Zn2MoO4 in C2/c, +2.4% uniaxial strain parallel to [010] by hybrid DFT (HSE06) -> calculated smallest valence-to-conduction band gap at the same k-point 1.175 eV
LiBa4Ta3O12 in Im-3m by evGW@r2SCAN -> calculated smallest valence-to-conduction band gap at the same k-point 5.305 eV, median photon energy of the optical transitions 11.02 eV
C4H4FN3O in P2_1/c, at 4 GPa by SCAN -> calculated smallest valence-to-conduction band gap at the same k-point 3.482 eV
PdP2 in C2/c, -1.6% uniaxial strain parallel to [001] by hybrid DFT (HSE06) -> calculated smallest valence-to-conduction band gap at the same k-point 1.529 eV, strain energy 4.298 meV per atom, stress along the uniaxial loading direction (positive for tension) -5.098 GPa
RbLiTeCl6(11-20) surface in P312, 9.9 Å slab by DFT-PBEsol -> calculated smallest valence-to-conduction band gap at the same k-point 1.859 eV
SrRu2O6(10-11) surface in P-31m, 6.8 Å slab by DFT (r2SCAN) -> calculated smallest valence-to-conduction band gap at the same k-point 0.183 eV; vs lab value: bulk SrRu2O6 (P-31m): band gap 0.4 eV (single crystal, 10 K, Ru L3 RIXS)
BaZrAs2O8 in C2/m by hybrid DFT (HSE06) -> calculated smallest valence-to-conduction band gap at the same k-point 5.810 eV
antifluorite Mg2C, under biaxial strain of -0.75% in the (001) plane by DD-r2SCANH -> calculated smallest valence-to-conduction band gap at the same k-point 2.680 eV
C4MnNS5 in C2/c by DFT (LDA) -> calculated smallest valence-to-conduction band gap at the same k-point 1.336 eV
Cs2MgH4 in I4/mmm, +2.4% equibiaxial strain in (100), other strain components zero by GLLB-SC -> calculated smallest valence-to-conduction band gap at the same k-point 6.509 eV
MgCd5S6 in R3, using the MgCd5Se6 cell parameters by hybrid DFT (HSE06) -> calculated smallest valence-to-conduction band gap at the same k-point 2.132 eV
ZnSb2O6 in C2/m by DSH -> calculated smallest valence-to-conduction band gap at the same k-point 3.455 eV; vs lab value: ZnSb2O6 (tri-rutile, P42/mnm): band gap 3.38 eV (single crystal, optical absorption)
alpha-quartz SiO2 in P3121 by GW (G₀W₀@PBEsol) -> calculated smallest valence-to-conduction band gap at the same k-point 9.181 eV; vs lab value: SiO2 (P42/mnm): optical gap 8.75 eV (single crystal, 290 K, optical absorption threshold)
Cs2LaAgI6 in P-3m1 by hybrid DFT (HSE06) -> calculated smallest valence-to-conduction band gap at the same k-point 3.462 eV
C2H6Se6 in P21/c, -1% uniaxial strain along [010] by HSE06+D3 -> calculated smallest valence-to-conduction band gap at the same k-point 1.412 eV, strain energy 0.091 meV per atom, stress along the uniaxial loading direction (positive for tension) -0.022 GPa
Al3SbAs2 in I-4m2 by hybrid DFT (HSE06) -> calculated smallest valence-to-conduction band gap at the same k-point 1.880 eV
ScAlN2 in P3m1, under biaxial strain of -0.8% in the (0001) plane by MS0 -> calculated smallest valence-to-conduction band gap at the same k-point 3.439 eV
LaSO(110) surface in Cmce, 8.0 Å slab by HSE06@PBE -> calculated smallest valence-to-conduction band gap at the same k-point 3.160 eV
BaSnWO6 in P312, on the lattice of BaPtWO6 by DD-RSH-CAM -> calculated smallest valence-to-conduction band gap at the same k-point 5.693 eV
LiAuS2(100) surface in C2/m, 13.4 Å slab by DFT (r2SCAN) -> calculated smallest valence-to-conduction band gap at the same k-point 1.251 eV
SnHgS2 in P3m1 by DFT-PBEsol (remark: doubtful: it relaxed to a cell whose proportions differ from the given one's by over 8%) -> calculated smallest valence-to-conduction band gap at the same k-point 0.961 eV
KBa2BiO5 in Immm, under biaxial strain of -1.5% in the (010) plane by DFT (LDA) -> calculated smallest valence-to-conduction band gap at the same k-point 1.781 eV
Pb2Sb2S3Po2 in P-3m1 by hybrid DFT (HSE06) -> calculated smallest valence-to-conduction band gap at the same k-point 0.329 eV, directional harmonic mean hole mass ⟨1/mh*⟩⁻¹ 0.101 m0
Sr2Mn2OSe2F2 in I4/mmm, opposite spins on successive (101) layers by hybrid DFT (HSE06) -> calculated smallest valence-to-conduction band gap at the same k-point 2.922 eV, largest local magnetic moment (spin contribution) 4.433 μB
Ba2BiAsO2Te3 in Cm by hybrid DFT (HSE06) -> calculated smallest valence-to-conduction band gap at the same k-point 1.658 eV
MgZnGa2Al2O8 in Imm2 by GW (G₀W₀@r2SCAN) -> calculated smallest valence-to-conduction band gap at the same k-point 6.147 eV, median photon energy of the optical transitions 14.11 eV
Cs2PoBrCl5 in I4mm, under biaxial strain of +2% in the (100) plane by hybrid DFT (HSE06) -> calculated smallest valence-to-conduction band gap at the same k-point 4.160 eV
rock salt CaO in Fm-3m, under biaxial strain of -1.6% in the (111) plane by hybrid DFT (HSE06) -> calculated smallest valence-to-conduction band gap at the same k-point 5.620 eV; vs lab value: unstrained CaO (NaCl structure, Fm-3m): smallest direct gap 6.88 eV (2 K, at X)
SnSi2 in I4_1/amd, under biaxial strain of -0.8% in the (110) plane by PBEsol0 -> calculated smallest valence-to-conduction band gap at the same k-point 1.118 eV
MgCa2F6 in P-31m by DD-RSH-CAM -> calculated smallest valence-to-conduction band gap at the same k-point 13.45 eV
BaCaGa4O8 in Imm2 by DFT (LDA) -> calculated smallest valence-to-conduction band gap at the same k-point 3.120 eV
ZnGa2S4 in Fd-3m by PBEsol+D3(BJ) -> calculated smallest valence-to-conduction band gap at the same k-point 1.489 eV